Within r2SCAN+rVV10, OsO3F2 [P21/c] (at 300 K) is found to have a median group velocity of heat-carrying phonons along the direction of lowest thermal conductivity of 0.93 km/s and a median lifetime of the phonons responsible for heat conduction along the hardest heat-flow direction of 6.6 ps.
Within r2SCAN, Y4ScIr5 [P4/mmm] is found to have a formation energy from the elements of -0.90 eV atom⁻¹.
Within PET-OMAD-S (machine-learned potential), Pd4Mg3Al [Im-3m] is found to have a formation energy from the elements of -0.76 eV atom⁻¹.
Sc4Pd2AgZn [R-3m] was studied in r2SCAN, where its wavelength of the dip in reflectivity equals 480 nm and its dip reflectance equals 26 %.
Ag4SbS5 [I4/m] was studied in r2SCAN, where its mean imaginary part of the interband dielectric function from 800 to 2500 nm equals 27.
Mg5HgS2Se2Te2 [P1] was studied in r2SCAN, where its volume per atom equals 27.7 Å³/atom.
Within r2SCAN+U, FeRu3O6 [Cmmm] is found to have a width of the hyperbolic frequency range of 0.12 eV and a mean imaginary part of the interband dielectric function from 800 to 2500 nm of 17.
Within r2SCAN, Ba3TaN3Cl2 [P63cm] is found to have an E_above_hull of 0.0 meV/atom, an energy of cohesion of 5.33 eV atom⁻¹, a ρ of 5.57 g/cm^3 and a formation energy E_f calculated with spin–orbit coupling (SOC) of -1.877 eV atom⁻¹.
Y2ZnGa3 [Imm2] was studied in r2SCAN, where its DOS at E_F equals 0.49 per eV per atom.
Within r2SCAN+rVV10, SrInBi [Pnma] is found to have a real part of the relative permittivity at 633 nm of 12 and an ε_2 at 633 nm of 17.
RaVSi2O7 [I4/mmm] was studied in r2SCAN+U, where its mean Bader atomic volume of radium equals 27.6 Å^3, its mean Bader atomic volume of vanadium equals 7.7 Å^3, its mean Bader atomic volume of silicon equals 2.7 Å^3 and its mean Bader atomic volume of oxygen equals 15.1 Å^3.
ZnO (+0.8% biaxial strain parallel to (10-10)) was studied in AM05, where its volume per atom equals 11.9 Å³/atom. Measurements on unstrained ZnO (P63mc) find a volume of 11.90 Å³/atom (293 K, diffraction).
Within r2SCAN, Ba2Au7Al12 [P-6] is found to have a width of the hyperbolic frequency range of 0.00 eV and a mean imaginary part of the interband dielectric function from 800 to 2500 nm of 55.
C12H10Cl2Cu2N2 [P21/c] was studied in r2SCAN+rVV10, where its electron effective mass along the b axis equals 5.7 m₀, its effective mass of electrons at an angle of 9° to [10−1] equals 11 m₀ and its electron effective mass at 27° from the normal to the bc plane equals 13 m₀.
BaMgY2O5 [Immm] was studied in HSE12 (remark: doubtful), where its directionally averaged hole effective mass (harmonic mean) equals 1.452 m₀.
Within AM05, Sc2O [P-3m1] is found to have a volume per atom of 15.3 Å³/atom.
Within r2SCAN, KNaPdSe2 (110) [Cmc21] (t_film = 3.6 Å) is found to have a surface electron affinity χ of 2.47 eV.
Within r2SCAN+rVV10, AcMg3P3 [R-3] is found to have a mean Bader atomic volume of actinium of 25.7 Å^3, a mean Bader atomic volume of magnesium of 6.8 Å^3 and a mean Bader atomic volume of phosphorus of 42.4 Å^3.
Ti6Sn2N [I4/mmm] was studied in r2SCAN, where its calculated band gap E_g equals 0.00 eV.
Within r2SCAN, PbAcAg2F8 [P-1] is found to have an Ag 4d orbital occupancy per atom of 9.6, an occupied Ag 4d band center relative to the Fermi level of -1.99 eV, a Pb 6s orbital occupancy per atom of 1.9, an occupied Pb 6s band center relative to the Fermi level of -5.12 eV, a Pb 6p orbital occupancy per atom of 0.6 and an occupied Pb 6p band center relative to the Fermi level of -4.22 eV.
Ba2MnTiS6 [R-3m] was studied in r2SCAN, where its principal component of the electric field gradient at the titanium site equals -0.79 ×10²¹ V/m², its quadrupole asymmetry parameter for titanium equals 0.04, its unsigned quadrupole coupling constant (QCC) of Ti equals 4.74 MHz and its Ti NQR frequency ν_NQR (highest line) equals 1.02 MHz.
MgAgGa [P-62m] was studied in r2SCAN, where its shear modulus equals 33.5 GPa, its Young's modulus equals 87.1 GPa, its lateral contraction ratio ν equals 0.30, its ρ equals 6.32 g/cm^3, its bulk modulus equals 71.9 GPa and its universal elastic anisotropy (A_U) equals 0.45.
Ta2AuZn [Cmm2] was studied in r2SCAN, where its imaginary part of the interband dielectric function at 3 eV equals 13 and its imaginary part of the interband dielectric function at 5 eV equals 12.
FeInO [P4/mmm] was studied in r2SCAN (remark: With all its spins parallel, the crystal lies 21 meV per spin above this order in r2SCAN+rVV10, which is far more than in the model. So its spins don't follow the model, and none of these values can be relied on), where its mean combined spin moment of each Fe atom and the polarization it induces equals 3.75 μ_B.
RbTlAgBr6 [C2] was studied in r2SCAN+rVV10, where its size of the spin moment per silver atom with spin-orbit interaction included equals 0.31 μ_B.
Within r2SCAN+rVV10, C10H12N6O2 [P21/c] is found to have a N 2p orbital occupancy per atom of 3.4 and a mean energy of the filled nitrogen 2p states measured from the valence band edge of -4.62 eV.
Within HSE06, SbP [C2] is found to have a calculated band gap E_g of 0.00 eV.
Y6IrCu2 [Immm] was studied in r2SCAN, where its imaginary part of the interband dielectric function at 0.5 eV equals 58, its imaginary part of the interband dielectric function at 0.75 eV equals 40, its imaginary part of the interband dielectric function at 1 eV equals 29, its imaginary part of the interband dielectric function at 1.25 eV equals 26, its imaginary part of the interband dielectric function at 1.5 eV equals 25 and its imaginary part of the interband dielectric function at 2 eV equals 22.
ErO(SeH) [P4/nmm] was studied in r2SCAN+rVV10, where its ρ equals 6.90 g/cm^3 and its decomposition energy ΔE_d (compound minus competing phases) equals 16 meV/atom.
Tm on Cu's site in sulvanite-type Cu3NbS4 (in the growth that favours it most) was studied in r2SCAN with HSE06 band edges, where its energy of defect formation with the Fermi level at the gap centre equals 3.28 eV.
Sr3Pd4As4 [Immm] was studied in r2SCAN+rVV10, where its formation energy from the elements equals -0.97 eV atom⁻¹.
The point defect Au(W) in WP2 [Cmc21] (8.33% Au-doped) was studied in HSE06 (remark: doubtful: the average over energy may be far from the value at the Fermi level itself, and can even change the other way), where its DOS within ~0.4 eV of E_F equals 0.129 states/eV per atom.